Computed values

Q: What does LDA give for PtZr2S3Se3 (P3m1)?
A: The calculated band gap is 0.00 eV.

Task: estimate the r2SCAN result for Rh5Sr6O15 (R32, No. 155).
Answer: calculated band gap 0.30 eV

Task: estimate the HSE06 result for MgCdSn2As4 (I-4).
Answer: calculated band gap 0.84 eV

Q: What does LDA give for CsAuS2O8 (P-1)?
A: The calculated band gap is 1.93 eV.

Q: What does HSE06 give for a (100)-oriented GaZnTiZr surface (I-4m2, No. 119) (d_slab = 6.2 Å)?
A: The calculated band gap is 0.00 eV.

Q: What does HSE06 give for K5OCl (C2/c, No. 15)?
A: The calculated band gap is 0.00 eV.

Task: estimate the HSE06 result for WNbSiC3 (P3m1, No. 156) (-0.8% (10-10) biaxial strain).
Answer: calculated band gap 0.00 eV

Q: What does HSE06 give for Ba2N2H (C2/c, No. 15)?
A: The calculated band gap is 0.00 eV.

Q: What does HSE06 give for a (100) film of CaRuCuSi2 (about 8 Å thick, with Mg for the outermost Ca)?
A: The calculated band gap is 0.00 eV.

Task: estimate the GLLB-SC result for BaGe3Te4 (Pm, No. 6) (under biaxial strain of +1.5% in the (100) plane, other dimensions fixed).
Answer: calculated band gap 1.12 eV

Task: estimate the HSE06 result for a two-dimensional (2D) nanosheet of TcAg2I6 (R-3, No. 148) (2L).
Answer: calculated band gap 0.00 eV

Q: What does WC give for InMoNbC (P-3m1, No. 164)?
A: The calculated band gap is 0.00 eV.

Task: estimate the HSE06 result for beta-MgSO4.
Answer: calculated band gap 8.01 eV

Task: estimate the HSE06 result for Na2Li2NiTeO6 (C2).
Answer: calculated band gap 4.22 eV

Q: What does r2SCAN+U give for Mn2Cs3O4 (P21/c, No. 14)?
A: The calculated band gap is 1.59 eV.

Task: estimate the HSE06 result for IrAgNiCo (Pmm2, No. 25) (under uniaxial strain of -1% in the [010] direction).
Answer: calculated band gap 0.00 eV

Task: estimate the revPBE0 result for Al4B3P3As4 (R3m, No. 160).
Answer: calculated band gap 2.02 eV

Experiment gives CoLiPO4 (Pnma) an optical gap of 4.6 eV (powder, main absorption edge in diffuse reflectance).
Q: What does HSE06 give for CoLiPO4 (Pnma, No. 62)?
A: The calculated band gap is 4.56 eV.

Task: estimate the r2SCAN result for Cd2Pt4YCa3 (C2, No. 5).
Answer: calculated band gap 0.00 eV

Task: estimate the DD-PBE0 result for KNaSiF6 (P312).
Answer: calculated band gap 14.09 eV

Task: estimate the HSE06 result for AmCs2S3 (C2/m, No. 12).
Answer: calculated band gap 0.56 eV

Q: What does GW (G0W0@r2SCAN) give for W2Ba3O9 (R-3m, No. 166)?
A: The calculated band gap is 4.39 eV.

Task: estimate the r2SCAN+rVV10 result for TbPo (Fm-3m) (remark: 4f levels left out).
Answer: calculated band gap 0.00 eV

Task: estimate the HSE06+D3(BJ) result for SnHfS4 (Cm, No. 8).
Answer: calculated band gap 2.02 eV